DFT results

According to r2SCAN, the Sr3Cu3P4O16 (10-1) surface in C2/c (terminated by SrO over O, P, O, O, Cu, O, PO, O, O, SrCu, O, O, PO, O, Cu, O, O, P, O, SrO, SrO, O, P, O, O, Cu, O and O) has a perpendicular relaxation of the outermost strontium atoms away from the slab's central plane of -0.31 angstrom and a perpendicular relaxation of the outermost oxygen atoms away from the slab's central plane of 0.01 angstrom.

According to r2SCAN, SnCs2P4O13 in P-1 has a mean Bader effective charge Q_B of Cs of 0.92 e, a mean Bader effective charge Q_B of Sn of 2.74 e, a mean Bader effective charge Q_B of P of 3.87 e and a mean Bader effective charge Q_B of O of -1.54 e.

According to r2SCAN, La2NS in R-3m has an electric field gradient V_zz at La of 0.11 ×10²¹ V/m², a (V_xx − V_yy)/V_zz at the La site of 0.00, a magnitude of e²qQ/h at the La site of 0.539 MHz, a La NQR frequency ν_NQR (highest line) of 0.115 MHz, an electric field gradient V_zz at N of 0.29 ×10²¹ V/m² and a (V_xx − V_yy)/V_zz at the N site of 0.00.

According to PBEsol, ordered V3W0.5Mo0.5 in Amm2 has a bulk elastic modulus of 222 GPa.

According to r²SCAN+SOC, the TiHfGe (001) surface in I4/mmm (d_slab = 7.4 Å) has a surface energy of 1.9 J/m².

According to r²SCAN + spin-orbit coupling, W2ScCuO8 in P-1 (remark: The undoped crystal's own electrons and holes change the coefficient by 10 μV/K or more up to 10¹⁹ per cm³ at 900 K, and the second set's often at heavier doping and lower temperature too. Those values, of which some even have their sign reversed, hang on the gap, and on giving electrons and holes the same relaxation time. r2SCAN usually makes a gap too narrow. HSE06 gives these bands a gap of 2.08 eV) has a S (undoped, highest-σ direction, 600 K) of -321 μV/K, a S (undoped, highest-σ direction, 900 K) of -258 μV/K, a thermopower S at 600 K (undoped, direction of second-highest electrical conductivity) of -727 μV/K, a thermopower S at 900 K (undoped, direction of second-highest electrical conductivity) of -497 μV/K, a S (undoped, third-best conducting axis, 600 K) of 72 μV/K and a S (undoped, third-best conducting axis, 900 K) of -110 μV/K.

At the r²SCAN+U level, perovskite neodymium chromite (at 600 kelvin) shows a 50% quantile of the κ_L-weighted phonon frequency distribution of 60 cm⁻¹ and a 90% quantile of the κ_L-weighted phonon frequency distribution of 261 cm⁻¹.

According to r²SCAN with HSE06 band edges, a lanthanum dopant on a calcium site in AgCaSb in Pnma (growth conditions most conducive to defect formation) (remark: further charges may be stable) has a formation energy at the VBM for charge state +1 of 0.56 eV and a formation energy at the VBM for charge state 0 of 0.96 eV.

At the r²SCAN+rVV10 level, W2TaAs3 in P-6m2 shows a magnetic moment of 0.0 Bohr magnetons per atom.

At the MS1 level, Pb6SiO8 in F-43m (lattice fixed to that of Sn6SiO8) shows a median of the optical transition energies of 5.356 eV.

According to vdW-DF-cx, zirconium dioxide in C2/m has an atomic volume of 15 Å3/atom. In experiments on ZrO2 (P21/c), the volume is 11.73 Å³/atom (298 K, diffraction).

At the r2SCAN level, HfGeSe in P4/nmm shows an average on-site IFC (Hf) of 173 N/m, an average on-site IFC (Ge) of 152 N/m and an average on-site IFC (Se) of 138 N/m.